crystal  symmetry  system  theory  remark  result  observed
Li3RhPa2Se6  C2/m  -  DFT (r2SCAN)  -  energy above the convex hull 41 meV per atom; cohesive energy (E$_{coh}$) 4.57 eV/atom; DOS(E$_F$) 0.33 per eV per atom; bare Sommerfeld coefficient 9.4 mJ/(mol K²); crystallographic density D$_x$ 6.90 g/cm3; E$_{form}$ (SOC) -1.402 eV/atom  -
LiZn$_3$F$_8$  Cm  -  DFT (r2SCAN)  -  energy above the convex hull 55 meV per atom; cohesive energy (E$_{coh}$) 3.51 eV/atom; DOS(E$_F$) 0.26 per eV per atom; bare Sommerfeld coefficient 7.3 mJ/(mol K²); crystallographic density D$_x$ 3.82 g/cm3  -
La2MgRh3Ga4  P-4m2  -  DFT (r2SCAN)  -  energy above the convex hull 83 meV per atom; cohesive energy (E$_{coh}$) 4.45 eV/atom; DOS(E$_F$) 0.72 per eV per atom; bare Sommerfeld coefficient 17.0 mJ/(mol K²); crystallographic density D$_x$ 7.55 g/cm3  -
Hf$_2$ZrFe$_6$Al$_3$  Immm  -  PBEsol+DMFT  -  Sommerfeld coefficient 78.50 mJ/(mol K²)  -
B2 NiAl  -  -  r²SCAN, quasi-harmonic to first order, at constant pressure, with the electrons' part, if any  -  C$_P$ (r²SCAN, T = 300 K) 45.8 J/(mol K)  heat capacity = 45.9 J/(mol K) (300 K)
BiCuO$_3$  Pnma  -  DFT (r2SCAN)  -  heat capacity at constant volume (50 K) 22.0 J/(mol K); heat capacity at constant volume (100 K) 46.5 J/(mol K); heat capacity at constant volume (200 K) 78.5 J/(mol K); heat capacity at constant volume (298 K) 97.0 J/(mol K); heat capacity at constant volume (600 K) 116.0 J/(mol K); heat capacity at constant volume (1000 K) 121.5 J/(mol K)  -
NaBa$_5$Pd$_2$  Immm  -  DFT (r2SCAN)  -  energy above the convex hull 24 meV per atom; cohesive energy (E$_{coh}$) 2.75 eV/atom; DOS(E$_F$) 0.72 per eV per atom; bare Sommerfeld coefficient 13.52 mJ/(mol K²); crystallographic density D$_x$ 4.27 g/cm3  -
ScHfCo$_2$Al$_4$  Amm2  -  DFT (r2SCAN)  -  energy above the convex hull 33 meV per atom; cohesive energy (E$_{coh}$) 4.78 eV/atom; DOS(E$_F$) 0.60 per eV per atom; bare Sommerfeld coefficient 11.36 mJ/(mol K²); crystallographic density D$_x$ 6.03 g/cm3; E$_{form}$ (SOC) -0.509 eV/atom  -
Ti4V4Fe15Si9  F-43m  -  r²SCAN, harmonic  -  ω$_{upper}$/ω$_{lower}$ of the lowest phonon gap (r2SCAN, 1 if none) 1; r2SCAN zero-point vibrational energy 48.6 meV per atom; phonon entropy at 298 K calculated with r2SCAN 710 J/(mol K)  -
Pt$_2$NiAg  P4/mmm  (110) surface plane, 5.8 Å film  PBEsol+DMFT  -  Sommerfeld coefficient 29.860 mJ/(mol K²)  -
non-crystalline Si$_{32}$As$_{24}$Se$_{44}$ (at.%)  -  -  r²SCAN+rVV10  a learned potential made the glass  phonon entropy S$_{ph}$ (T = 300 K) 4.03 k_B per atom; zero-point vibrational energy 39.4 meV per atom  -
Ta$_2$WMo$_8$  C2/m  -  DFT (r2SCAN)  -  energy above the convex hull 24 meV per atom; cohesive energy (E$_{coh}$) 6.35 eV/atom; DOS(E$_F$) 0.46 per eV per atom; bare Sommerfeld coefficient 11.8 mJ/(mol K²); crystallographic density D$_x$ 12.37 g/cm3; E$_{form}$ (SOC) -0.083 eV/atom  -
P$_2$S$_3$  Pmn2$_1$  -  r²SCAN+rVV10  -  heat capacity at constant volume (50 K) 25.5 J/(mol K); heat capacity at constant volume (100 K) 53.5 J/(mol K); heat capacity at constant volume (200 K) 89.5 J/(mol K); heat capacity at constant volume (298 K) 105.5 J/(mol K); heat capacity at constant volume (600 K) 119.5 J/(mol K); heat capacity at constant volume (1000 K) 122.5 J/(mol K)  -
TiCr$_2$AlC$_2$  P6$_3$/mmc  +2.25% shear strain between [11-20] and [0001]  PBEsol+DMFT  -  Sommerfeld coefficient 17.988 mJ/(mol K²)  -
YHf3N4  P63/mmc  -  DFT (r2SCAN)  -  S$_{vib}$(50 K) 11.2 J/(mol K); S$_{vib}$(100 K) 47.2 J/(mol K); S$_{vib}$(200 K) 116.8 J/(mol K); S$_{vib}$(298 K) 174.4 J/(mol K); S$_{vib}$(600 K) 297.6 J/(mol K); S$_{vib}$(1000 K) 396.0 J/(mol K)  -
Sm$_3$CoSn  Pm$\bar{3}$m  -  PBEsol+DMFT  -  Sommerfeld coefficient 9.330 mJ/(mol K²)  -